Computed values

| crystal | symmetry | method | result | measured |
|---|---|---|---|---|
| Sr2Pd3InSb4 | P-4m2 | r²SCAN+rVV10 | formation energy relative to the convex hull 60 meV atom⁻¹; cohesive energy per atom 3.83 eV/atom; electronic density of states at the Fermi level N(EF) 0.35 per eV per atom; unenhanced Sommerfeld coefficient γ 8.2 mJ/(mol K²); theoretical density 7.49 g/cm³; ΔEf with SOC -0.726 eV/atom | - |
| Mn2PdPt | I4/mmm | r²SCAN | formation energy relative to the convex hull 0.0 meV atom⁻¹; cohesive energy per atom 4.72 eV/atom; electronic density of states at the Fermi level N(EF) 0.10 per eV per atom; unenhanced Sommerfeld coefficient γ 0.96 mJ/(mol K²); theoretical density 11.63 g/cm³; ΔEf with SOC -0.649 eV/atom | - |
| LaAu2Sb | Pmmn | r²SCAN | formation energy relative to the convex hull 128 meV atom⁻¹; cohesive energy per atom 4.09 eV/atom; electronic density of states at the Fermi level N(EF) 0.36 per eV per atom; unenhanced Sommerfeld coefficient γ 3.36 mJ/(mol K²); theoretical density 11.24 g/cm³; ΔEf with SOC -0.758 eV/atom | - |
| Co2VTe3 | P21/m | r²SCAN+rVV10 | formation energy relative to the convex hull 86 meV atom⁻¹; cohesive energy per atom 3.97 eV/atom; electronic density of states at the Fermi level N(EF) 0.29 per eV per atom; unenhanced Sommerfeld coefficient γ 4.14 mJ/(mol K²); theoretical density 6.77 g/cm³; ΔEf with SOC -0.229 eV/atom | - |
| NiPd4Cu5 | P4/mmm | r²SCAN | formation energy relative to the convex hull 35 meV atom⁻¹; cohesive energy per atom 4.13 eV/atom; electronic density of states at the Fermi level N(EF) 0.55 per eV per atom; unenhanced Sommerfeld coefficient γ 13.0 mJ/(mol K²); theoretical density 10.41 g/cm³ | - |
| La2Pd5Ag | I4/mmm | r²SCAN | formation energy relative to the convex hull 18 meV atom⁻¹; cohesive energy per atom 4.62 eV/atom; electronic density of states at the Fermi level N(EF) 0.15 per eV per atom; unenhanced Sommerfeld coefficient γ 2.80 mJ/(mol K²); theoretical density 10.04 g/cm³ | - |
| HfPdAl | P-62m | r²SCAN | formation energy relative to the convex hull 0.0 meV atom⁻¹; cohesive energy per atom 5.45 eV/atom; electronic density of states at the Fermi level N(EF) 0.25 per eV per atom; unenhanced Sommerfeld coefficient γ 1.80 mJ/(mol K²); theoretical density 9.97 g/cm³; ΔEf with SOC -0.766 eV/atom | - |
| Na2MnInSe4 | P2/m | r²SCAN | formation energy relative to the convex hull 17 meV atom⁻¹; cohesive energy per atom 3.23 eV/atom; electronic density of states at the Fermi level N(EF) 0.22 per eV per atom; unenhanced Sommerfeld coefficient γ 4.16 mJ/(mol K²); theoretical density 4.83 g/cm³ | - |
| Sc6Ru5Cu | Immm | r²SCAN | formation energy relative to the convex hull 0.0 meV atom⁻¹; cohesive energy per atom 5.53 eV/atom; electronic density of states at the Fermi level N(EF) 0.55 per eV per atom; unenhanced Sommerfeld coefficient γ 15.5 mJ/(mol K²); theoretical density 7.10 g/cm³ | - |
| Li4Tl3Pb | I4/mmm | r²SCAN | formation energy relative to the convex hull 3 meV atom⁻¹; cohesive energy per atom 2.19 eV/atom; electronic density of states at the Fermi level N(EF) 0.30 per eV per atom; unenhanced Sommerfeld coefficient γ 5.68 mJ/(mol K²); theoretical density 8.37 g/cm³; ΔEf with SOC -0.305 eV/atom | - |
| BiSb7 | Pm | r²SCAN+rVV10 | formation energy relative to the convex hull 6 meV atom⁻¹; cohesive energy per atom 2.76 eV/atom; electronic density of states at the Fermi level N(EF) 0.06 per eV per atom; unenhanced Sommerfeld coefficient γ 1.20 mJ/(mol K²); theoretical density 7.02 g/cm³; ΔEf with SOC 0.008 eV/atom | - |
| CaNiSn | P21/c | r²SCAN | formation energy relative to the convex hull 18 meV atom⁻¹; cohesive energy per atom 3.82 eV/atom; electronic density of states at the Fermi level N(EF) 0.32 per eV per atom; unenhanced Sommerfeld coefficient γ 2.25 mJ/(mol K²); theoretical density 5.37 g/cm³; ΔEf with SOC -0.484 eV/atom | - |
| VS | P63/mmc | r²SCAN | constant-volume heat capacity (Cv, 50 K) 5.8 J/(mol K); constant-volume heat capacity (Cv, 100 K) 21.2 J/(mol K); constant-volume heat capacity (Cv, 200 K) 38.4 J/(mol K); constant-volume heat capacity (Cv, 298 K) 44.2 J/(mol K); constant-volume heat capacity (Cv, 600 K) 48.4 J/(mol K); constant-volume heat capacity (Cv, 1000 K) 49.4 J/(mol K) | - |
| LiMnOTe | Pmma | r²SCAN | formation energy relative to the convex hull 79 meV atom⁻¹; cohesive energy per atom 3.88 eV/atom; electronic density of states at the Fermi level N(EF) 0.21 per eV per atom; unenhanced Sommerfeld coefficient γ 1.96 mJ/(mol K²); theoretical density 4.83 g/cm³; ΔEf with SOC -1.398 eV/atom | - |
| Ba3Pd7Sn2 | R-3m | r²SCAN | formation energy relative to the convex hull 72 meV atom⁻¹; cohesive energy per atom 4.06 eV/atom; electronic density of states at the Fermi level N(EF) 0.38 per eV per atom; unenhanced Sommerfeld coefficient γ 10.8 mJ/(mol K²); theoretical density 8.71 g/cm³; ΔEf with SOC -0.615 eV/atom | - |
| Zr5TiRh6 | C2/m | r²SCAN | formation energy relative to the convex hull 0.0 meV atom⁻¹; cohesive energy per atom 6.36 eV/atom; electronic density of states at the Fermi level N(EF) 0.42 per eV per atom; unenhanced Sommerfeld coefficient γ 11.9 mJ/(mol K²); theoretical density 8.86 g/cm³ | - |
| B33 nickel titanium (TiNi) | Cmcm | r²SCAN | lattice vibrational entropy at 50 K 3.4 J/(mol K); lattice vibrational entropy at 100 K 15.4 J/(mol K); lattice vibrational entropy at 200 K 40.0 J/(mol K); lattice vibrational entropy at 298 K 57.8 J/(mol K); lattice vibrational entropy at 600 K 91.2 J/(mol K); lattice vibrational entropy at 1000 K 116.4 J/(mol K) | TiNi (CsCl type, Pm-3m): standard entropy = 12.7 cal/(mol K) (298 K) |
| K2Pd3PaS6 | Fmmm | r²SCAN | formation energy relative to the convex hull 9 meV atom⁻¹; cohesive energy per atom 4.34 eV/atom; electronic density of states at the Fermi level N(EF) 0.47 per eV per atom; unenhanced Sommerfeld coefficient γ 13.3 mJ/(mol K²); theoretical density 4.70 g/cm³; ΔEf with SOC -1.172 eV/atom | - |
| Hf3Zr2Sn2 | C2/m | r²SCAN | formation energy relative to the convex hull 94 meV atom⁻¹; cohesive energy per atom 5.62 eV/atom; electronic density of states at the Fermi level N(EF) 0.72 per eV per atom; unenhanced Sommerfeld coefficient γ 11.97 mJ/(mol K²); theoretical density 10.24 g/cm³; ΔEf with SOC -0.337 eV/atom | - |
| RhOSe | Pnma | PET-MAD, harmonic, at constant volume, on a structure that the potential relaxed and DFT didn't | MLIP harmonic CV(298 K) 63.3 J/(mol K) | - |
| La2Pd2Al | P4/mbm | r²SCAN | formation energy relative to the convex hull 55 meV atom⁻¹; cohesive energy per atom 4.72 eV/atom; electronic density of states at the Fermi level N(EF) 0.63 per eV per atom; unenhanced Sommerfeld coefficient γ 7.35 mJ/(mol K²); theoretical density 7.20 g/cm³ | - |
| Ti7VN8 | Fm-3m | r²SCAN | lattice vibrational entropy at 50 K 3 J/(mol K); lattice vibrational entropy at 100 K 37 J/(mol K); lattice vibrational entropy at 200 K 141 J/(mol K); lattice vibrational entropy at 298 K 245 J/(mol K); lattice vibrational entropy at 600 K 480 J/(mol K); lattice vibrational entropy at 1000 K 672 J/(mol K) | - |
| CrB-type HfAl | Cmcm | r²SCAN | formation energy relative to the convex hull 20 meV atom⁻¹; cohesive energy per atom 5.43 eV/atom; electronic density of states at the Fermi level N(EF) 0.51 per eV per atom; unenhanced Sommerfeld coefficient γ 2.42 mJ/(mol K²); theoretical density 9.09 g/cm³; ΔEf with SOC -0.456 eV/atom | density = 9.042 g/cm³ (X-ray), formation enthalpy = -79.79 kJ/mol (direct synthesis calorimetry) |
| MgZrBi | P4/nmm | r²SCAN | formation energy relative to the convex hull 0.0 meV atom⁻¹; cohesive energy per atom 3.67 eV/atom; electronic density of states at the Fermi level N(EF) 0.24 per eV per atom; unenhanced Sommerfeld coefficient γ 1.71 mJ/(mol K²); theoretical density 7.35 g/cm³; ΔEf with SOC -0.409 eV/atom | - |